Simulation summary

compound; space group; case; functional; result; measured
half-Heusler MgNiSb; F-43m; -; DFT (PBEsol); "elastic constant C44 47.01 GPa; Poisson's ratio (Hill average) 0.279; longitudinal speed of sound in a polycrystal 5.017 km/s; transverse speed of sound in a polycrystal 2.778 km/s; elastic Debye temperature 350.8 K"; -
AgCuAl2; P4/mmm; -; PET-OMat-S (machine-learned potential); "elastic constant C44 12.44 GPa; Poisson's ratio (Hill average) 0.399; longitudinal speed of sound in a polycrystal 4.394 km/s; transverse speed of sound in a polycrystal 1.805 km/s; elastic Debye temperature 245.8 K"; -
scheelite-type lead molybdate; -; -; PET-OMAD-S (machine-learned potential); "elastic constant C44 24.07 GPa; highest zone-centre vibration of the computed cell 849.1 cm⁻¹; Poisson's ratio (Hill average) 0.342; longitudinal speed of sound in a polycrystal 3.867 km/s; transverse speed of sound in a polycrystal 1.895 km/s; elastic Debye temperature 258.6 K"; C44 26.4 GPa (experiment of Gabrielyan 1975), Poisson's ratio 0.35, longitudinal speed of sound 3630 m/s, transverse speed of sound 1.876 km/s (298 K, Hill average from single-crystal elastic constants, ultrasonic pulse), Debye temperature 190 K (scheelite, from elastic constants)
Ti3CN2; P-3m1; -; PET-MAD-S 1.6 (machine-learned potential); "elastic constant C44 189.0 GPa; Poisson's ratio (Hill average) 0.230; longitudinal speed of sound in a polycrystal 9.546 km/s; transverse speed of sound in a polycrystal 5.654 km/s; elastic Debye temperature 871.5 K"; -
Hg2Zn2TeSSe2; R3m; superlattice period 1 + 1; Stillinger-Weber (force field); elastic constant C44 22.25 GPa; -
antifluorite lithium telluride; -; -; DFT (PBEsol); "elastic constant C44 21.23 GPa; Poisson's ratio (Hill average) 0.221; longitudinal speed of sound in a polycrystal 3.866 km/s; transverse speed of sound in a polycrystal 2.314 km/s; elastic Debye temperature 270.6 K"; -
LuSH; P4/nmm; -; SevenNet-0 (machine-learned potential); "elastic constant C44 39.61 GPa; Poisson's ratio (Hill average) 0.300; longitudinal speed of sound in a polycrystal 4.257 km/s; transverse speed of sound in a polycrystal 2.276 km/s; elastic Debye temperature 310.9 K"; -
BeZnS2; P3m1; -; PET-MAD-S 1.6 (machine-learned potential); "elastic constant C44 38.82 GPa; Poisson's ratio (Hill average) 0.270; longitudinal speed of sound in a polycrystal 6.524 km/s; transverse speed of sound in a polycrystal 3.661 km/s; elastic Debye temperature 471.7 K"; -
Pd; Fm-3m; -; DFT (PBE); "elastic constant C44 61.87 GPa; Poisson's ratio (Hill average) 0.385; longitudinal speed of sound in a polycrystal 4.408 km/s; transverse speed of sound in a polycrystal 1.908 km/s; elastic Debye temperature 258.5 K"; C44 71.7 GPa (single crystal), Poisson's ratio 0.39 (polycrystal, 295 K), longitudinal speed of sound 4372 m/s (polycrystal, 293 K), transverse speed of sound 1.9 km/s (fcc), Debye temperature 275 K
Cr; Im-3m; -; DFT-LDA; "elastic constant C44 104.1 GPa; Poisson's ratio (Hill average) 0.305; longitudinal speed of sound in a polycrystal 7.766 km/s; transverse speed of sound in a polycrystal 4.110 km/s; elastic Debye temperature 617.6 K"; C44 99 GPa (bcc, 298 K), Poisson's ratio 0.21 (polycrystal, 295 K), longitudinal speed of sound 6850 m/s, or 6.85 km/s (A2 (bcc), 323 K), transverse speed of sound 3.992 km/s (298 K, quasi-isotropic), Debye temperature 600 K (calorimetric)
sodium telluride; Fm-3m; -; DFT (PBEsol); "elastic constant C44 11.86 GPa; Poisson's ratio (Hill average) 0.263; longitudinal speed of sound in a polycrystal 3.415 km/s; transverse speed of sound in a polycrystal 1.936 km/s; elastic Debye temperature 202.3 K"; -
AlNbC; R3m; -; PET-MAD-S 1.6 (machine-learned potential); "elastic constant C44 101.1 GPa; Poisson's ratio (Hill average) 0.269; longitudinal speed of sound in a polycrystal 6.952 km/s; transverse speed of sound in a polycrystal 3.907 km/s; elastic Debye temperature 555.1 K"; -
rock-salt hafnium nitride; -; P = 6 GPa; DFT (PBEsol); "elastic constant C44 129.3 GPa; Poisson's ratio (Hill average) 0.261; longitudinal speed of sound in a polycrystal 6.248 km/s; transverse speed of sound in a polycrystal 3.556 km/s; elastic Debye temperature 527.6 K"; "HfN (NaCl type, Fm-3m) at ambient pressure: Debye temperature 291 K (298 K, diffraction, X-ray Debye-Waller factors); HfN (cubic, Fm-3m) at ambient pressure: Poisson's ratio 0.25; HfN (rock salt, Fm-3m) at ambient pressure: C44 150 GPa"
In2AsSb; P-4m2; on the lattice of In2PSb; PET-OMAD-S (machine-learned potential); "elastic constant C44 29.10 GPa; Poisson's ratio (Hill average) 0.342; longitudinal speed of sound in a polycrystal 3.879 km/s; transverse speed of sound in a polycrystal 1.903 km/s; elastic Debye temperature 205.4 K"; -
anatase titanium dioxide; I4_1/amd; -; DFT (PBEsol); "elastic constant C44 46.34 GPa; Poisson's ratio (Hill average) 0.362; longitudinal speed of sound in a polycrystal 8.281 km/s; transverse speed of sound in a polycrystal 3.846 km/s; elastic Debye temperature 573.9 K"; "TiO2 (P42/mnm): Poisson's ratio 0.28 (296 K, purity 99.6%, sample density 4.01 g/cm3); TiO2 (phase not stated): longitudinal speed of sound 9.15 km/s (298 K), transverse speed of sound 5.13 km/s (298 K); TiO2 (rutile, P42/mnm): Debye temperature 760 K"
hexagonal Rb3Sb; P63/mmc; -; DFT (PBEsol); "elastic constant C44 3.89 GPa; Poisson's ratio (Hill average) 0.294; longitudinal speed of sound in a polycrystal 2.352 km/s; transverse speed of sound in a polycrystal 1.269 km/s; elastic Debye temperature 116.4 K"; -